crystal  space group  case  experimental value  functional  longitudinal speed of sound in a polycrystal [km/s]  transverse speed of sound in a polycrystal [km/s]  elastic Debye temperature [K]
half-Heusler HfNiSn  -  -  -  PET-OMAD-S (machine-learned potential)  4.492  2.558  320.7
Y3Mg2Tl  P-3m1  -  -  DFT-LDA  4.054  2.234  252.7
ordered Al0.75Ga0.25P  P-43m  -  -  PET-OMAD-S (machine-learned potential)  7.067  3.940  478.1
LuPd3  Pm-3m  -  -  PET-OMAD-S (machine-learned potential)  4.452  2.398  314.4
c-BAs  -  (110) biaxial strain, ε = +1.2%  unstrained BAs (zincblende, F-43m): Debye temperature 800 K  DFT (PBEsol)  7.596  4.927  668.6
LiGa2  Fm-3m  -  -  PET-MAD-S 1.6 (machine-learned potential)  3.321  1.417  185.9
luzonite-type InGa3P4  P-43m  -  -  DFT (PBEsol)  5.685  3.249  387.6
A15 Mo3Ge  Pm-3n  -  Debye temperature 510 K (polycrystal, calorimetric, low-temperature specific heat)  DFT (PBEsol)  6.529  3.575  483.4
rock-salt NaBr  Fm-3m  at 2 GPa  NaBr (Fm-3m) at ambient pressure: longitudinal speed of sound 3.284 km/s (298 K), transverse speed of sound 1.885 km/s (298 K); NaBr (cubic, Fm-3m) at ambient pressure: Debye temperature 225 K (single crystal)  PET-OMAD-S (machine-learned potential)  3.784  2.067  237.5
Cu3Ir  Pm-3m  -  -  DFT (PBEsol)  4.856  2.235  327.0
L21 ScCu2Ga  -  -  -  PET-OMAD-S (machine-learned potential)  4.689  2.232  308.8
rock-salt SnTe  Fm-3m  -  longitudinal speed of sound 3005 m/s, transverse speed of sound 1838 m/s, or 1.838 km/s, Debye temperature 170.5 K (NaCl structure, from elastic constants, from room-temperature elastic constants)  DFT-LDA  3.742  2.202  232.8